Laboratory data

AgInS2 (chalcopyrite, I-42d, Z = 4, 298 K) | experimental | unit-cell volume 378.4 Å³
ThSb (Fm-3m, Z = 4, diffraction) | experimental | unit-cell volume 252.2 Å³
ZnH4C3N4O2 (Pbca, Z = 8, 293 K, diffraction) | experimental | unit-cell volume 1188 Å³
ReB2 (P63/mmc, 6 atoms per cell, powder X-ray diffraction) | experimental | unit-cell volume 54.44 Å³
TlCuS2 (I-42d, Z = 4, diffraction) | experimental | unit-cell volume 349.9 Å³
CuAl2 (tetragonal, I4/mcm, 12 atoms per cell) | experimental | unit-cell volume 179.7 Å³
K2Ag2GeSe4 (Fddd, Z = 8) | experimental | unit-cell volume 1988 Å³
DyAl3Cl12 (P3112, Z = 3, diffraction) | experimental | unit-cell volume 1491 Å³
TiCo2Sn (Fm-3m, 16 atoms per cell, diffraction) | experimental | unit-cell volume 223.3 Å³
Co2BiBP2O10 (P21/m, Z = 2, 293 K, diffraction) | experimental | unit-cell volume 349.4 Å³
MnLa3AlS7 (P63, Z = 2) | experimental | unit-cell volume 545 Å³
BaSnO3 (Pm-3m, Z = 1, powder, X-ray diffraction) | experimental | unit-cell volume 69.76 Å³
K2CuCl4(H2O)2 (H4_1, P42/mnm, 26 atoms per cell) | experimental | unit-cell volume 440.8 Å³
NdBi (NaCl type, Fm-3m, Z = 4) | experimental | unit-cell volume 264.9 Å³
Fe3O4 (Fd-3m, Z = 8, diffraction) | experimental | unit-cell volume 588 Å³
PrPdTl (Fe2P type, P-62m, Z = 3) | experimental | unit-cell volume 209.4 Å³
LaP3O9(H2O)3 (P-6, 22 atoms per cell) | experimental | unit-cell volume 243.7 Å³
Fe2VAl (Fm-3m, 16 atoms per cell) | experimental | unit-cell volume 191.1 Å³
U2Ni2In (Mo2FeB2 type, P4/mbm, 10 atoms per cell, powder, X-ray diffraction) | experimental | unit-cell volume 195.3 Å³
Gd6FeBi2 (P-62m, Z = 1, 250 K, diffraction) | experimental | unit-cell volume 256.1 Å³
KCl (fcc, Fm-3m, Z = 4, 298 K) | experimental | unit-cell volume 249.2 Å³
BaMnF5 (P212121, 28 atoms per cell, diffraction) | experimental | unit-cell volume 400.4 Å³
MgSiO3 (Pbca, Z = 16, diffraction) | experimental | unit-cell volume 831.4 Å³
HfPt8 (I4/mmm, Z = 2, polycrystal, X-ray diffraction at room temperature) | experimental | unit-cell volume 279.1 Å³
KCoC4O4 (C2/c, Z = 8, diffraction) | experimental | unit-cell volume 1427 Å³
TeI (P-1, Z = 8, diffraction) | experimental | unit-cell volume 616 Å³
Y2Cu2O5 (Pna21, Z = 4, diffraction) | experimental | unit-cell volume 472.9 Å³
SrNi2As2 (ThCr2Si2-type tetragonal, I4/mmm, 10 atoms per cell, single crystal, 124 K, single-crystal x-ray diffraction) | experimental | unit-cell volume 174.4 Å³
Ni2VSn (L2_1, Fm-3m, Z = 4) | experimental | unit-cell volume 220.3 Å³
CsHgF3 (Pm-3m, 5 atoms per cell, diffraction) | experimental | unit-cell volume 95.44 Å³
Re (hcp, P63/mmc, 2 atoms per cell, 298 K, average of several determinations) | experimental | unit-cell volume 29.43 Å³
KRu2P2 (122-type tetragonal, I4/mmm, 10 atoms per cell, powder XRD) | experimental | unit-cell volume 199.3 Å³